DFT results

According to PET-OMat-S (machine-learned potential), Ag₂AuTeSe₃Br (Cm) has a volume per atom of 29.2 Å³ per atom.
At the r2SCAN meta-GGA level, BaYB₂O₆ (R3̄) shows a volume per atom of 14.3 Å³ per atom.
At the PET-OMAD-S (machine-learned potential) level, Au₃Al₂ (I4/mmm) shows a volume per atom of 16.2 Å³ per atom.
According to DFT (PBEsol), La₄InGaN₂ (P6̄m2) has a volume per atom of 23.8 Å³ per atom.
Experimentally, unstrained Ta2O5 (Pmmm) has a volume of 12.73 Å³/atom (diffraction). At the r2SCAN meta-GGA level, B-Ta₂O₅ ([100] axis strained uniaxially by +0.75%) shows a volume per atom of 12.1 Å³ per atom.
At the SevenNet-l3i5 (machine-learned potential) level, CaCu2O3 (Pmmn) shows a volume per atom of 12.7 Å³ per atom.
According to r2SCAN meta-GGA, Ti4N (Cmmm) has a volume per atom of 14.6 Å³ per atom.
According to vdW-DF3-opt1, Na₂CdGeS₄ (I4̄2m) has a volume per atom of 20.7 Å³ per atom.
At the r2SCAN meta-GGA level, AgAs (P2₁2₁2₁) shows a volume per atom of 20.5 Å³ per atom.
At the DFT (PBEsol) level, ZnSb₂SeSCl₂ (Cm) shows a volume per atom of 25.3 Å³ per atom.
At the r2SCAN meta-GGA level, MoMn5C2 (Cmmm) shows a volume per atom of 11.7 Å³ per atom.
According to r2SCAN meta-GGA, BaCd₄Ge₂ (Cmmm) has a volume per atom of 24.0 Å³ per atom.
At the r2SCAN meta-GGA level, NbNiAu (C2/m) shows a volume per atom of 15.1 Å³ per atom.
Experimentally, TiAg (P4/mmm) has a volume of 17.17 Å³/atom (diffraction). At the r2SCAN+rVV10 level, B11 TiAg (P4/nmm) shows a volume per atom of 16.9 Å³ per atom.
At the HSE06 hybrid DFT level, K₂TiO₃ (Cmcm) shows a volume per atom of 16.0 Å³ per atom.
At the HSE06+D3 level, Tl₄As₂S₅ (Cm) shows a volume per atom of 25.9 Å³ per atom.